Pd3Zn5 (Fmmm) by r2SCAN -> D(E<sub>F</sub>) 0.33 per eV per atom
Ga2 N7 Sc3 Y2 (R3m), (0001) biaxial strain, ε<sub>∥</sub> = +2.4%, ε<sub>⊥</sub> = 0 by PBEsol -> CBM effective mass 0.37 m0
Rh1 Sb4 Sn1 Zr10 (I422) by r²SCAN+DMFT at 600 K with a fixed double counting, paramagnetic -> DMFT gap in the paramagnetic phase 0.0 eV, ratio of the DMFT effective mass to the band mass 1.01, electronic specific heat coefficient γ per formula unit from dynamical mean-field theory 26.7 mJ/(mol K²), largest equal-time local moment ⟨m_z²⟩^(1/2) from dynamical mean-field theory (DMFT) 1.24 μB, largest long-lived local moment along one axis in paramagnetic DMFT 0.07 μB
Ga5 Pd2 Y1 (Immm) by r2SCAN -> Y 4d PDOS at E<sub>F</sub> (states/eV/Y atom) 0.44, Pd 4d PDOS at E<sub>F</sub> (states/eV/Pd atom) 0.17, Ga 4s PDOS at E<sub>F</sub> (states/eV/Ga atom) 0.059, Ga 4p PDOS at E<sub>F</sub> (states/eV/Ga atom) 0.21
Hf3 S8 Zr1 (R-3m), at T = 300 K by r²SCAN+rVV10 -> v<sub>median</sub> of heat carriers along the axis of smallest κ 1.5 km s⁻¹, median phonon lifetime (heat-carrying modes, minimum-κ direction) 48 ps
Co2 Nb9 S6 (P-62m) by r2SCAN -> shear modulus G 57.8 GPa, elastic modulus 150 GPa, Poisson's coefficient ν 0.30, crystallographic density D<sub>x</sub> 6.14 g/cm³, modulus of hydrostatic compression 122 GPa, elastic anisotropy (universal index) 0.15
Co3 Ge1 Hf2 (P6<sub>3</sub>/mmc) by HISS -> density of states within about 0.4 eV of the Fermi energy 0.449 states/eV per atom
Ca2 Cu1 O3 (Immm), (100) biaxial strain, ε<sub>∥</sub> = +2%, ε<sub>⊥</sub> = 0 by HSE06 -> minimum optical phonon frequency ω<sub>min</sub> at the Γ point (imaginary modes negative) 153.1 cm-1
Ca3Ni2Pt7 (R-3m) by r2SCAN -> N(E<sub>F</sub>) including spin-orbit coupling 0.48 per eV per atom, cohesive energy with SOC 5.04 eV atom⁻¹
Ge2 O1 Sc4 (I4/mmm) by r2SCAN -> average Bader volume of Sc 11.9 Å³, average Bader volume of Ge 33.9 Å³, average Bader volume of O 11.6 Å³
Ba2 Ce1 Cs3 O6 (C2/m) by r2SCAN -> μ<sub>0M</sub> 0.044 T, spin polarization at the Fermi level -100 %
Mn3PSe8 (R-3m) by r²SCAN+rVV10 -> shear modulus G 22.8 GPa, elastic modulus 56.9 GPa, Poisson's coefficient ν 0.25, crystallographic density D<sub>x</sub> 5.34 g/cm³, modulus of hydrostatic compression 29.6 GPa, elastic anisotropy (universal index) 5.6
Gd1 Mn2 Si2 (I4/mmm), (100) surface plane, 7.7 Å thick by r2SCAN (remark: doubtful) -> surface energy per unit area 1.75 J m⁻²
B1 F4 Rb1 (Cmcm) by r2SCAN -> energy above the convex hull 27 meV/atom, cohesive energy 4.97 eV atom⁻¹, crystallographic density D<sub>x</sub> 2.65 g/cm³
Eu1 Mg5 Sb4 (P-3m1) by r²SCAN+rVV10 -> D(E<sub>F</sub>) 0.075 per eV per atom
Au6 Ga4 La1 (P-6m2) by r2SCAN -> Re ε<sub>r</sub> at 633 nm wavelength -11, absorptive part ε<sub>2</sub> of the complex permittivity for 633 nm light 19
Ca1 O6 Pb2 U1 (P2<sub>1</sub>/c), conduction electrons by r²SCAN + spin-orbit coupling (remark: The undoped crystal's own electrons and holes change the coefficient by 10 μV/K or more up to 10¹⁸ per cm³ at 900 K, and the second set's often at heavier doping and lower temperature too. Those values hang on the gap, and on giving electrons and holes the same relaxation time. r2SCAN usually makes a gap too narrow. HSE06 gives these bands a gap of 3.03 eV; The electrons are so heavy that they may hop rather than move in bands, which the calculation assumes) -> absolute Seebeck coefficient S(T = 900 K) at doping level N = 1e+18 cm⁻³ -758 uV/K, absolute Seebeck coefficient S(T = 900 K) at doping level N = 1e+19 cm⁻³ -625 uV/K, absolute Seebeck coefficient S(T = 900 K) at doping level N = 1e+20 cm⁻³ -426 uV/K, absolute Seebeck coefficient S(T = 900 K) at doping level N = 1e+21 cm⁻³ -223 uV/K
Al1 Cu2 In1 S4 (I-42m), ε = -4.5% along [001], all other strain components zero by PET-OMAD-S (machine-learned potential) -> minimum optical phonon frequency ω<sub>min</sub> at the Γ point (imaginary modes negative) 60.66 cm-1
Cu3 In1 S4 Ti1 (P2<sub>1</sub>/m) by r²SCAN shifted to the HSE06 gap -> static index of refraction (electronic only) 2.73, optical dielectric constant 7.46, n(589 nm) 3.09, long-wavelength Δn 0.268, birefringence at 589 nm 0.374, direct optical absorption onset E<sub>onset</sub> at 1 μm⁻¹ 2.61 eV
Eu2 O2 Se1 (P-3m1) by HSE06 (remark: doubtful) -> theoretical bandgap energy 0.96 eV
F3 H2 P1 (Cmcm), under an applied pressure of 1.5 GPa by r²SCAN+D3(BJ) (remark: doubtful: it relaxed to a cell whose proportions differ from the given one's by over 8%) -> minimum optical phonon frequency ω<sub>min</sub> at the Γ point (imaginary modes negative) -36.58 cm-1
cubic BN, complex formed by a C atom occupying a B lattice site and a C atom occupying a B lattice site (C<sub>B</sub>–C<sub>B</sub>) by HSE06 -> M<sub>tot</sub> (q = +2) 0 μB, M<sub>tot</sub> (q = +1) 1 μB, M<sub>tot</sub> (q = 0) 0 μB
Ag2 Br4 Cl1 (C2/m) by r²SCAN+rVV10 -> EFG V<sub>zz</sub> (Cl) 17.3 ×10²¹ V/m², asymmetry parameter of the electric field gradient at Cl 0.09, magnitude of the Cl quadrupole coupling constant 34.2 MHz, highest pure quadrupole resonance frequency of chlorine 17.1 MHz
half-Heusler TiNiSn (F-43m), holes by HSE06 + spin-orbit coupling -> maximum S²σ/τ at 300 K 22 ×10¹⁰ W/(m K² s), maximum S²σ/τ at 600 K 52 ×10¹⁰ W/(m K² s), maximum S²σ/τ at 900 K 84 ×10¹⁰ W/(m K² s)
Na1 O1 Rb1 (P4/nmm) by r²SCAN + spin-orbit coupling -> valence-band spin-splitting energy 0.00 meV, valence-band spin-splitting strength α<sub>v</sub> 0.00 eV Å, conduction-electron spin splitting 0.00 meV, conduction band spin splitting parameter α<sub>c</sub> 0.00 eV Å
Ag1 Ca2 Ge4 Pd3 (P-4m2) by r2SCAN -> Ca 3d PDOS at E<sub>F</sub> (states/eV/Ca atom) 0.36, Pd 4d PDOS at E<sub>F</sub> (states/eV/Pd atom) 0.28, Ag 4d PDOS at E<sub>F</sub> (states/eV/Ag atom) 0.11, Ge 4s PDOS at E<sub>F</sub> (states/eV/Ge atom) 0.062, Ge 4p PDOS at E<sub>F</sub> (states/eV/Ge atom) 0.54
2H-WS<sub>2</sub>, Sn atom occupying a S lattice site (Sn<sub>S</sub>) by r²SCAN+rVV10 with HSE06 band edges -> (+/0) CTL above the VBM 0.06 eV, (+/0) CTL below the CBM 1.52 eV, (0/−) CTL above the VBM 0.65 eV, (0/−) CTL below the CBM 0.93 eV, (−/2−) CTL above the VBM 1.13 eV, (−/2−) CTL below the CBM 0.45 eV
F16 H4 Sb2 Zn1 (P-1) by r²SCAN+rVV10 -> avg. Bader charge (Zn) 1.57 e, avg. Bader charge (Sb) 3.40 e, avg. Bader charge (H) 0.77 e, avg. Bader charge (F) -0.72 e
zinc-blende GaAs, complex formed by an O atom occupying an As lattice site and an As vacancy (O<sub>As</sub>–V<sub>As</sub>) by HSE06 (remark: O_As–v_As(-2) can rearrange into a lower defect; the host may rearrange around O_As–v_As(-2); O_As–v_As can rearrange into a lower defect) -> metastable (−/2−) CTL above the VBM 1.12 eV, metastable (−/2−) CTL below the CBM 0.23 eV
Rb<sub>2</sub>Co[B<sub>6</sub>O<sub>7</sub>(OH)<sub>6</sub>]<sub>2</sub>·4H<sub>2</sub>O (P-1) by r²SCAN+U -> formation energy -1.92 eV atom⁻¹
LiNbO3-type LiTaO<sub>3</sub>, Ti atom occupying a Li lattice site (Ti<sub>Li</sub>) by HSE06 -> emission linewidth at 300 K for hole capture by the +2 charge state 0.74 eV
β-GeS<sub>2</sub> (P2<sub>1</sub>/c) by AM05 (remark: it relaxed far from the starting structure) -> V/N 41.0 Å3/atom; vs experiment: volume 25.78 Å³/atom (diffraction)